{"formula": "Ru2CrGe (Fm-3m, 16 atoms per cell, powder XRD)", "source": "experimental", "conventional cell volume [Å³]": 213}
{"formula": "B9H8S (P21/c, 72 atoms per cell, diffraction)", "source": "experimental", "conventional cell volume [Å³]": 782}
{"formula": "H2CN (P21/c, 64 atoms per cell, 293 K, diffraction)", "source": "experimental", "conventional cell volume [Å³]": 578}
{"formula": "H4CS2N2O4F2 (Pna21, Z = 8, 100 K, diffraction)", "source": "experimental", "conventional cell volume [Å³]": 1310}
{"formula": "CuBr (γ, cubic, F-43m, Z = 4)", "source": "experimental", "conventional cell volume [Å³]": 184}
{"formula": "PuO2 (fluorite, Fm-3m, 12 atoms per cell)", "source": "experimental", "conventional cell volume [Å³]": 157}
{"formula": "YNiSn (Pnma, 12 atoms per cell, diffraction)", "source": "experimental", "conventional cell volume [Å³]": 243}
{"formula": "BaHo2Te4 (Pnma, 28 atoms per cell, diffraction)", "source": "experimental", "conventional cell volume [Å³]": 972}
{"formula": "KB2SbO6 (Cc, Z = 4, 293 K, diffraction)", "source": "experimental", "conventional cell volume [Å³]": 486}
{"formula": "Cs2CoF6 (Fm-3m, Z = 4)", "source": "experimental", "conventional cell volume [Å³]": 710}
{"formula": "CeH3CSO7 (P43, 52 atoms per cell, 296 K, diffraction)", "source": "experimental", "conventional cell volume [Å³]": 577}
{"formula": "NiK(PO3)3 (R3, hexagonal axes, 42 atoms per cell)", "source": "experimental", "conventional cell volume [Å³]": 615}